{"formula": "Hf3Zr3CuSb2", "sg": "P-62m", "xc": "r²SCAN", "V_zz(Sb) [×10²¹ V/m²]": 1.10, "EFG asymmetry parameter η at the Sb site": 0.00, "abs(C_Q) for Sb [MHz]": 14.5, "highest zero-field quadrupole resonance frequency of the Sb nuclei [MHz]": 4.34}
{"formula": "Sc2Rh4GaSn", "sg": "R-3m, #166", "xc": "r²SCAN", "unscreened Drude plasma energy [eV]": 3.92, "lowest plasmon energy [eV]": 14.32, "solar-weighted absorptance of an optically thick sample [%]": 51, "luminous transmittance of a 10 nm thick film [%]": 33, "hyperbolic window width [eV]": 0.00, "mean interband ε″ (800–2500 nm)": 16}
{"formula": "ScGaO3", "sg": "C2/c", "xc": "r²SCAN", "Sc phonon band center [1/cm]": 283, "Ga phonon band center [1/cm]": 250, "O phonon band center [1/cm]": 460}
{"formula": "U2RuPt3Si4", "sg": "P-4m2, #115", "xc": "r²SCAN", "DOS at E_F with SOC [per eV per atom]": 0.37}
{"formula": "B2 iron rhodium", "sg": "Pm-3m, #221", "xc": "r²SCAN", "atomic volume [Å3/atom]": 13, "observed": "volume 13.41 Å³/atom (diffraction)"}
{"formula": "Bi2Se2S", "sg": "Pnma", "case": "Cl on S's site", "xc": "a hydrogen-like model (on r²SCAN+rVV10's band mass)", "remark": "a hydrogen-like estimate", "DD-RSH-CAM donor transition level below the conduction band minimum [eV]": 0.00, "deepest defect level from the nearest band edge (DD-RSH-CAM) [eV]": 0.00}
{"formula": "CaAg3Zn8", "sg": "P3m1", "xc": "r²SCAN", "σ_abs/V for a small spherical nanoparticle in water at λ = 400–700 nm [μm²/μm³]": 12, "σ_abs/V for a small spherical nanoparticle in water at λ = 700–1350 nm [μm²/μm³]": 3.0}
{"formula": "VMn3Ru4", "sg": "Pmmm, #47", "xc": "r²SCAN", "worst-axis ρ_0λ [×10⁻¹⁶ Ω m²]": 14.7, "current spin polarisation P [%]": 26}
{"formula": "RuNi3Cu4", "sg": "P-4m2, #115", "xc": "PET-OMat-S (machine-learned potential)", "lowest ω_opt(Γ) (< 0 if imaginary) [1/cm]": 121.8}
{"formula": "C6H4BrNO3", "sg": "P2_1/c, #14", "case": "at 1 GPa", "xc": "r²SCAN+D3(BJ)", "atomic volume [Å3/atom]": 11, "observed": "C6H4BrNO3 (P21/c) at ambient pressure: volume 12.58 Å³/atom (293 K, diffraction)"}
{"formula": "MnScPaO6", "sg": "P312, #149", "xc": "r²SCAN+U", "calculated E_g [eV]": 2.5}
{"formula": "hexagonal lanthanum oxide", "sg": "P-3m1, #164", "xc": "BEEF-vdW", "elastic stiffness constant C33 [GPa]": 126, "elastic stiffness constant C44 [GPa]": 56.0, "elastic stiffness constant C66 [GPa]": 38.8}
{"formula": "Pb4GeTeS4", "sg": "R3m, #160", "xc": "r²SCAN+rVV10", "effective mass of electrons [m0]": 0.21}
{"formula": "Ba2Hg", "sg": "I4/mmm, #139", "xc": "r²SCAN+rVV10", "K_0 [GPa]": 18}
{"formula": "ScAl4P5", "sg": "I-4, #82", "xc": "GGA-PBEsol", "E_form [eV/atom]": -0.6}
{"formula": "tetragonal trinickel phosphide", "xc": "DFT-LDA", "elastic stiffness constant C33 [GPa]": 336, "elastic stiffness constant C44 [GPa]": 71.1, "elastic stiffness constant C66 [GPa]": 89.2}
{"formula": "MgZrCdTl", "sg": "Pmmm, #47", "xc": "r²SCAN", "per-atom electron population of the occupied Tl(6p) states": 2.9, "occupied Tl 6p band center relative to the Fermi level [eV]": -2.56}
{"formula": "V6GaSi", "sg": "Pm-3, #200", "xc": "r²SCAN", "shear modulus [GPa]": 76.7, "Young's modulus E [GPa]": 203, "ν": 0.32, "density ρ [g/cm³]": 6.39, "bulk modulus under hydrostatic loading [GPa]": 193, "universal elastic anisotropy index": 0.23}
{"formula": "TaSbSe4", "sg": "C2/m, #12", "xc": "r²SCAN+rVV10", "per-atom electron population of the occupied Ta(5d) states": 3.6, "per-atom electron population of the occupied Sb(5s) states": 1.8, "occupied Sb 5s band center relative to the Fermi level [eV]": -8.89, "per-atom electron population of the occupied Sb(5p) states": 2.4, "per-atom electron population of the occupied Se(4p) states": 4.4, "occupied Se 4p band center relative to the Fermi level [eV]": -3.19}
{"formula": "CoPdP", "sg": "P4/nmm", "xc": "HSE", "lowest ω_opt(Γ) (< 0 if imaginary) [1/cm]": 75.48}
{"formula": "β-germanium nitride", "case": "Cr atom occupying a Ge lattice site (CrGe)", "xc": "r²SCAN with HSE06 band edges", "emission FWHM at 300 K for electron capture in charge state +1 [eV]": 0.55}
{"formula": "C22H24O16Sm2", "sg": "P-1", "xc": "HSE", "remark": "4f levels left out", "calculated lowest direct bandgap [eV]": 4.65}
{"formula": "BaAu2GaSi", "sg": "P4/nmm, #129", "xc": "r²SCAN", "L* value": 82, "color coordinate a*": -6, "b*": 12, "C*": 13}
{"formula": "Ag3Sn", "sg": "I4/mmm, #139", "xc": "r²SCAN", "T_c assuming an effective Coulomb repulsion μ* of 0.10 [K]": 0.58, "T_c assuming an effective Coulomb repulsion μ* of 0.16 [K]": 0.11}